{"formula": "ZrHTeI", "sg": "R3m, no. 160", "xc": "r2SCAN+rVV10 shifted to the HSE06 gap", "calculated onset above band gap [eV]": 0.54, "onset of direct absorption at 10 per μm [eV]": 2.42, "direct absorption at 589 nm [per μm]": 0.00, "efficiency of an ideal solar cell 0.5 μm thick by direct absorption [%]": 10.8}
{"formula": "SnS", "sg": "P4/nmm, no. 129", "xc": "r2SCAN+rVV10", "exfoliation energy [meV/Å²]": 21.5, "exfoliation energy [meV/atom]": 88, "exfoliation energy from a better stacking [meV/Å²]": 29.6}
{"formula": "Fr3Lu(PO4)2", "sg": "P-3m1, no. 164", "case": "N-for-O substitution (NO), site 6i at 0.19 0.81 0.64, in the growth that favours it most", "xc": "r2SCAN with HSE06 band edges", "formation energy with Fermi level in mid gap [eV]": 1.85}
{"formula": "corundum-type V2O3", "sg": "R-3c, no. 167", "case": "Sb-for-vanadium substitution (Sb_V), 1 in 16", "xc": "r2SCAN meta-GGA", "remark": "doubtful", "substitution energy [eV]": 5.01}
{"formula": "LaZr2Zn", "sg": "P4mm, no. 99", "xc": "r2SCAN meta-GGA", "nearest neighbours (Zr–Zn) [Å]": 2.91, "nearest neighbours (Zr–Zr) [Å]": 3.13, "nearest neighbours (La–Zn) [Å]": 3.24}
{"formula": "CsCaRhF6", "sg": "Imma, no. 74", "xc": "r2SCAN meta-GGA", "calculated band gap [eV]": 1.53}
{"formula": "infinite-layer CaCuO2", "xc": "r2SCAN meta-GGA", "energy of formation [eV/atom]": -2.00}
{"formula": "ZrTi2ZnN", "sg": "P4/mmm, no. 123", "xc": "r2SCAN meta-GGA", "states at the Fermi level per eV per atom of its element (Zr 4d)": 0.60, "states at the Fermi level per eV per atom of its element (Ti 3d)": 0.78, "states at the Fermi level per eV per atom of its element (Zn 3d)": 0.018, "states at the Fermi level per eV per atom of its element (N 2p)": 0.033}
{"formula": "Cd5OS4", "sg": "I-4m2", "case": "N on O's site, in the growth that favours it most", "xc": "r2SCAN with HSE06 band edges", "formation energy with Fermi level at valence band top (charge +1) [eV]": 3.56, "formation energy with Fermi level at valence band top (charge 0) [eV]": 2.69, "formation energy with Fermi level at valence band top (charge -1) [eV]": 4.27}
{"formula": "Be2Sn2AsP3", "sg": "C2", "xc": "r2SCAN + spin-orbit coupling", "remark": "The undoped crystal's own electrons and holes change the coefficient by 10 μV/K or more up to 10¹⁸ per cm³ at 900 K, and the second set's often at heavier doping and lower temperature too. Those values hang on the gap, and on giving electrons and holes the same relaxation time. r2SCAN usually makes a gap too narrow. HSE06 gives these bands a gap of 1.44 eV", "undoped Seebeck coefficient (600 K) [μV/K]": -1, "undoped Seebeck coefficient (900 K) [μV/K]": 15}
{"formula": "Ga2TeSe4", "sg": "I4/m", "case": "electrons", "xc": "r2SCAN + spin-orbit coupling", "highest power factor over relaxation time (300 K) [×10¹⁰ W/(m K² s)]": 18, "highest power factor over relaxation time (600 K) [×10¹⁰ W/(m K² s)]": 49, "highest power factor over relaxation time (900 K) [×10¹⁰ W/(m K² s)]": 70}
{"formula": "Zr2PdCu2", "sg": "P4/mbm, no. 127", "xc": "r2SCAN meta-GGA", "field gradient Vzz (Zr) [×10²¹ V/m²]": -5.24, "field gradient's asymmetry (Zr)": 0.19, "quadrupole coupling size (Zr) [MHz]": 22.3, "highest NQR line (Zr) [MHz]": 6.65, "field gradient Vzz (Pd) [×10²¹ V/m²]": 9.48, "field gradient's asymmetry (Pd)": 0.00}
{"formula": "tetragonal CeC2", "xc": "rev-vdW-DF2", "volume [Å³/atom]": 14.8, "experimental value": "volume 16.21 Å³/atom (diffraction)"}
{"formula": "8H-SiC", "xc": "r2SCAN meta-GGA", "powder d [pm/V]": 6.14, "largest d with pump and harmonic polarised alike [pm/V]": 11.2, "Miller ratio [pm/V]": 0.035}
{"formula": "Nb2Co3Ge", "sg": "P63/mmc", "xc": "r2SCAN meta-GGA", "electrons per atom (filled shells, Nb 4d)": 4.4, "band centre from the Fermi level (filled shells, Nb 4d) [eV]": -2.30, "electrons per atom (filled shells, Co 3d)": 7.7, "band centre from the Fermi level (filled shells, Co 3d) [eV]": -2.97, "electrons per atom (filled shells, Ge 4s)": 1.3, "band centre from the Fermi level (filled shells, Ge 4s) [eV]": -10.02}
{"formula": "Ca5MgAg6", "sg": "Immm", "xc": "r2SCAN meta-GGA", "reflectance (450 nm) [%]": 65, "reflectance (550 nm) [%]": 72, "reflectance (633 nm) [%]": 77, "reflectance (650 nm) [%]": 78}
{"formula": "Sc2Hf2O7", "sg": "C2/m, no. 12", "xc": "r2SCAN meta-GGA", "volume [Å³/atom]": 14.5}
{"formula": "MgTlBi", "sg": "F-43m, no. 216", "xc": "DFT (PBEsol)", "volume [Å³/atom]": 29.3}
{"formula": "In(NO3)3·5H2O", "sg": "C2/c, no. 15", "xc": "HSE06 hybrid DFT", "calculated band gap [eV]": 5.73}
{"formula": "Nb3W", "sg": "Pm-3n, no. 223", "xc": "PBEsol+DMFT", "largest lasting moment of a d shell in the paramagnet [μB]": 0.120, "largest instantaneous moment of a d shell [μB]": 1.729, "mass enhancement of the quasiparticles": 1.075}
{"formula": "Ti5Ru3", "sg": "P4/mmm, no. 123", "xc": "r2SCAN meta-GGA", "volume [Å³/atom]": 14.9}
{"formula": "TlPb2InBr6", "sg": "R3", "xc": "r2SCAN + spin-orbit coupling", "valence spin splitting [meV]": 0.00, "valence spin splitting coefficient α [eV Å]": 0.06, "conduction spin splitting [meV]": 370, "conduction spin splitting coefficient α [eV Å]": 1.8}
{"formula": "chalcopyrite-type BeSiP2", "case": "As-for-Si substitution (AsSi)", "xc": "r2SCAN with HSE06 band edges", "transition level above valence band (+1/0) [eV]": 1.50, "transition level below conduction band (+1/0) [eV]": 0.37}
{"formula": "Fm-3m Pt(111) on Pm-3m MgAg(111), fit 3", "xc": "r2SCAN+rVV10", "work of separation [J/m²]": 3.12, "shortest distance across [Å]": 2.48, "contact potential [eV]": 2.34}
{"formula": "Y4O4S3", "sg": "Amm2, no. 38", "xc": "r2SCAN shifted to the HSE06 gap", "onset of direct absorption at 1 per μm [eV]": 3.71, "calculated onset above band gap [eV]": 0.62, "onset of direct absorption at 10 per μm [eV]": 3.78, "direct absorption at 589 nm [per μm]": 0.00, "efficiency of an ideal solar cell 0.5 μm thick by direct absorption [%]": 0.5}
{"formula": "Mg2Fe3Al", "sg": "R-3m", "xc": "DFT (PBEsol)", "net moment [μB/atom]": 0.95}
{"formula": "Hg2Sb3Cl", "sg": "C2/c, no. 15", "xc": "r2SCAN+rVV10", "energy above hull [meV/atom]": 15, "cohesive energy [eV/atom]": 2.10, "density [g/cm³]": 7.25, "formation energy with spin-orbit coupling [eV/atom]": -0.240}
{"formula": "Ba3V2O6", "sg": "I4/mmm", "xc": "HSE06 hybrid DFT", "net moment [μB/atom]": 0.36}
{"formula": "C10H8Cl4O6Pb", "sg": "C2/c", "case": "H vacancy, site 8f at 0.23 0.42 0.75", "xc": "r2SCAN+rVV10 with HSE06 band edges", "unpaired electrons (charge +1)": 0.00, "unpaired electrons (charge 0)": 1, "unpaired electrons (charge -1)": 0.00}
{"formula": "CaFeF6", "sg": "P-1, no. 2", "xc": "r2SCAN+U", "nearest neighbours (Fe–F) [Å]": 1.77, "nearest neighbours (Ca–F) [Å]": 2.23}
{"formula": "Co9Ge4B2", "sg": "I-42m", "case": "interstitial S", "xc": "r2SCAN meta-GGA", "remark": "with the framework broken", "binding energy of one added S atom [eV]": -1.75}
{"formula": "BaPd2In5", "sg": "Immm, no. 71", "xc": "r2SCAN meta-GGA", "states at the Fermi level per eV per atom of its element (Ba 5d)": 0.31, "states at the Fermi level per eV per atom of its element (Pd 4d)": 0.15, "states at the Fermi level per eV per atom of its element (In 5s)": 0.045, "states at the Fermi level per eV per atom of its element (In 5p)": 0.27}